Computed values

Li2Ag5In (I4/mmm, no. 139) / PBEsol, harmonic, at constant volume / harmonic C_v(298 K) from PBEsol: 187.2 J/(mol K)
ullmannite-type PdSbS (P213) / PET-OMAD-S (machine-learned potential) / lowest optical phonon frequency at Γ (imaginary shown as negative): 67.19 1/cm / mean linear expansion coefficient α at room temperature: 9.877 ×10⁻⁶ K⁻¹ / Grüneisen γ(300 K): 1.453 / heat capacity C_p at room temperature: 71.25 J/(mol K) / third-law entropy at 298.15 K: 101.28 J/(mol K)
ScAlN2 (R-3m, no. 166) / PBEsol / lowest optical phonon frequency at Γ (imaginary shown as negative): 217.2 1/cm / mean linear expansion coefficient α at room temperature: 7.676 ×10⁻⁶ K⁻¹ / linear thermal expansion coefficient perpendicular to the c axis at room temperature: 7.502 ×10⁻⁶ K⁻¹ / linear thermal expansivity along c at room temperature: 8.024 ×10⁻⁶ K⁻¹ / Grüneisen γ(300 K): 1.769 / heat capacity C_p at room temperature: 72.16 J/(mol K)
DyMg5CuAg3 (R3m, no. 160) / PBEsol, quasi-harmonic to first order, at constant pressure, with the electrons' part, if any / molar heat capacity C_p at room temperature using the PBEsol functional: 250 J/(mol K)
LiF (Fm-3m) / PBEsol, quasi-harmonic to first order, at constant pressure / molar heat capacity C_p at room temperature using the PBEsol functional: 43.8 J/(mol K); vs measured: heat capacity = 40.16 J/(mol K)
antifluorite Li2Se / PBEsol / mean linear expansion coefficient α at room temperature: 23.22 ×10⁻⁶ K⁻¹ / Grüneisen γ(300 K): 1.201 / heat capacity C_p at room temperature: 66.75 J/(mol K) / third-law entropy at 298.15 K: 75.06 J/(mol K); vs measured: heat capacity = 71.47 J/(mol K) (298.15 K), standard entropy = 71.13 J/(mol K) (298.15 K)
Lu2Se3 (Fddd, no. 70) / PBEsol, quasi-harmonic to first order, at constant pressure, with the electrons' part, if any / molar heat capacity C_p at room temperature using the PBEsol functional: 121.5 J/(mol K)
LiAl(CN2)2 (Pbcn, no. 60) / r²SCAN+D4, harmonic, at constant volume / harmonic heat capacity C_V at 298 K (r2SCAN): 123.2 J/(mol K)
Ho3InN (Pm-3m) / PBEsol, quasi-harmonic to first order, at constant pressure, with the electrons' part, if any / molar heat capacity C_p at room temperature using the PBEsol functional: 118.0 J/(mol K)
Ru2IrNi (P-6m2, no. 187) / PET-OMAD-S (machine-learned potential) / lowest optical phonon frequency at Γ (imaginary shown as negative): 126.8 1/cm / mean linear expansion coefficient α at room temperature: 6.871 ×10⁻⁶ K⁻¹ / linear thermal expansion coefficient perpendicular to the c axis at room temperature: 5.782 ×10⁻⁶ K⁻¹ / linear thermal expansivity along c at room temperature: 9.050 ×10⁻⁶ K⁻¹ / Grüneisen γ(300 K): 2.082 / heat capacity C_p at room temperature: 94.36 J/(mol K)
L12 ScGa3 / PBEsol / lowest optical phonon frequency at Γ (imaginary shown as negative): 134.4 1/cm / mean linear expansion coefficient α at room temperature: 17.88 ×10⁻⁶ K⁻¹ / Grüneisen γ(300 K): 1.862 / heat capacity C_p at room temperature: 98.80 J/(mol K) / third-law entropy at 298.15 K: 140.40 J/(mol K)
Nb2OsPtSn2 (P-4m2, no. 115) / PET-OMAD, quasi-harmonic to first order, at constant pressure (on a structure that the potential relaxed and DFT didn't) / heat capacity at constant pressure at 300 K by a learned potential: 143.4 J/(mol K)
BeTe (F-43m, no. 216) / PBEsol / mean linear expansion coefficient α at room temperature: 7.332 ×10⁻⁶ K⁻¹ / Grüneisen γ(300 K): 0.860 / heat capacity C_p at room temperature: 41.30 J/(mol K) / third-law entropy at 298.15 K: 52.70 J/(mol K); vs measured: linear thermal expansion coefficient = 7.66 10⁻⁶/K (300 K, handbook value)
Ca4Se3S (Pm-3m, no. 221) / PBEsol / mean linear expansion coefficient α at room temperature: 14.73 ×10⁻⁶ K⁻¹ / Grüneisen γ(300 K): 1.501 / heat capacity C_p at room temperature: 192.72 J/(mol K) / third-law entropy at 298.15 K: 266.32 J/(mol K)
CaThTcH6 (F-43m, no. 216) / PBEsol, harmonic / ω_upper/ω_lower for the first phonon band gap (PBEsol, 1 if none): 1.13 / ZPE (PBEsol): 128.6 meV/atom / PBEsol vibrational entropy S_vib at 298 K: 137.7 J/(mol K)
CsAl2OF5 (I-4m2), temperature: 300 / self-consistent phonons (a learned potential corrected by r²SCAN, on DFT's structure as the potential relaxed it when warm) / SCPH lattice vibrational free energy at room temperature (r2SCAN-corrected machine-learned force field): 34.0 meV/atom / S_vib (300 K, SCPH, r2SCAN-corrected MLIP): 185.4 J/(mol K) / dynamical stabilization temperature (SCPH, r2SCAN-corrected potential): 0.0 K
AlB2-type YB2 / PET-OMAD-S (machine-learned potential) / mean linear expansion coefficient α at room temperature: 7.451 ×10⁻⁶ K⁻¹ / Grüneisen γ(300 K): 1.358 / heat capacity C_p at room temperature: 54.60 J/(mol K) / third-law entropy at 298.15 K: 45.87 J/(mol K); vs measured: linear thermal expansion coefficient = 9.4 10⁻⁶/K (in the basal plane, 300 to 900 K)
NiAs-type PtSn, P = 4 GPa / PET-OMAD-S (machine-learned potential) / third-law entropy at 298.15 K: 80.38 J/(mol K)
Re3SnAs6 (R-3m, no. 166), element: Sn / a learned potential, harmonic, at constant volume, on a structure that the potential relaxed and DFT didn't / MLIP harmonic C_V(298 K): 232 J/(mol K)
W (Im-3m) / PBEsol / mean linear expansion coefficient α at room temperature: 4.397 ×10⁻⁶ K⁻¹ / Grüneisen γ(300 K): 1.692 / heat capacity C_p at room temperature: 24.19 J/(mol K) / third-law entropy at 298.15 K: 33.04 J/(mol K); vs measured: linear thermal expansion coefficient = 4.6 10⁻⁶/K (bcc, 300 K), Grüneisen parameter = 1.54 (293 K), heat capacity = 24.6 J/(mol K) (at STP), standard entropy = 7.8 cal/(mol K) (Na type (bcc), 298 K)
NiAl (P-6m2) / PBEsol / lowest optical phonon frequency at Γ (imaginary shown as negative): 221.7 1/cm / mean linear expansion coefficient α at room temperature: 11.76 ×10⁻⁶ K⁻¹ / linear thermal expansion coefficient perpendicular to the c axis at room temperature: 13.80 ×10⁻⁶ K⁻¹ / linear thermal expansivity along c at room temperature: 7.681 ×10⁻⁶ K⁻¹ / Grüneisen γ(300 K): 1.789 / heat capacity C_p at room temperature: 45.66 J/(mol K); vs measured: NiAl (B2 (CsCl type), Pm-3m): linear thermal expansion coefficient = 15.1 10⁻⁶/K; NiAl (Pm-3m): linear thermal expansion coefficient = 15 10⁻⁶/K, linear thermal expansion coefficient = 14.5 10⁻⁶/K (mean up to 600 C), heat capacity = 10.984 cal/(mol K) (298 K)
Rb4CdP2 (R-3m), element: Rb / PET-OMAD, harmonic (on a structure that the potential relaxed and DFT didn't) / upper-to-lower edge frequency ratio of the lowest phonon band gap (machine-learning potential, 1 if no gap): 1.21 / zero-point energy from a machine-learned potential: 18.6 meV/atom / harmonic lattice entropy at 298 K from ML force field phonons: 346.5 J/(mol K) / MLIP harmonic C_V(298 K): 169.4 J/(mol K) / MLIP-predicted mean rubidium phonon frequency: 62 1/cm / √⟨u²⟩ per Cartesian direction for Rb at T = 298 K (machine-learned force field): 0.192 angstrom
Ba2SmTaO6 (R-3) / r²SCAN, harmonic, at constant volume / harmonic heat capacity C_V at 298 K (r2SCAN): 209 J/(mol K)
MgZn3O4 (Pm-3m, no. 221) / PET-OMAD-S (machine-learned potential) / mean linear expansion coefficient α at room temperature: 16.47 ×10⁻⁶ K⁻¹ / Grüneisen γ(300 K): 2.392 / heat capacity C_p at room temperature: 173.28 J/(mol K) / third-law entropy at 298.15 K: 170.80 J/(mol K)
rock-salt NaBr / PBE / mean linear expansion coefficient α at room temperature: 44.35 ×10⁻⁶ K⁻¹ / Grüneisen γ(300 K): 1.760 / heat capacity C_p at room temperature: 52.18 J/(mol K) / third-law entropy at 298.15 K: 89.20 J/(mol K); vs measured: linear thermal expansion coefficient = 42.3 10⁻⁶/K (300 K), Grüneisen parameter = 1.55 (expansion), heat capacity = 51.38 J/(mol K) (298 K), standard entropy = 86.8 J/(mol K) (298.15 K, evaluated compilation)
K2NiF4-type Ba2ZrO4 / PBEsol / lowest optical phonon frequency at Γ (imaginary shown as negative): 77.90 1/cm / mean linear expansion coefficient α at room temperature: 11.80 ×10⁻⁶ K⁻¹ / Grüneisen γ(300 K): 1.950 / heat capacity C_p at room temperature: 153.93 J/(mol K) / third-law entropy at 298.15 K: 206.50 J/(mol K)
B2 BePd / PBEsol / mean linear expansion coefficient α at room temperature: 10.65 ×10⁻⁶ K⁻¹ / Grüneisen γ(300 K): 1.906 / heat capacity C_p at room temperature: 43.66 J/(mol K) / third-law entropy at 298.15 K: 48.04 J/(mol K)
KCrPO4 (Pmn21, no. 31) / a learned potential, harmonic, at constant volume, on a structure that the potential relaxed and DFT didn't / MLIP harmonic C_V(298 K): 121.8 J/(mol K)
BaAuSb (P63/mmc) / PET-OMAD-S (machine-learned potential) / third-law entropy at 298.15 K: 150.03 J/(mol K)
Zr4Al3 (P6/mmm) / PET-MAD corrected by r²SCAN, by thermodynamic integration / temperature of fusion (T_fus): 1786 K / latent heat of melting from a potential corrected by density functional theory: 184.1 kJ/mol / ΔV/V on melting (DFT-corrected MLIP): 4.6 %
TiRuIrAl (F-43m, no. 216) / PET-OMAD-S (machine-learned potential) / lowest optical phonon frequency at Γ (imaginary shown as negative): 209.7 1/cm / mean linear expansion coefficient α at room temperature: 7.137 ×10⁻⁶ K⁻¹ / Grüneisen γ(300 K): 1.752 / heat capacity C_p at room temperature: 90.56 J/(mol K) / third-law entropy at 298.15 K: 103.00 J/(mol K)
NdC4SeI (Pm, no. 6) / a learned potential, harmonic, on a structure that the potential relaxed and DFT didn't / upper-to-lower edge frequency ratio of the lowest phonon band gap (machine-learning potential, 1 if no gap): 1 / zero-point energy from a machine-learned potential: 108.7 meV/atom / harmonic lattice entropy at 298 K from ML force field phonons: 162.4 J/(mol K)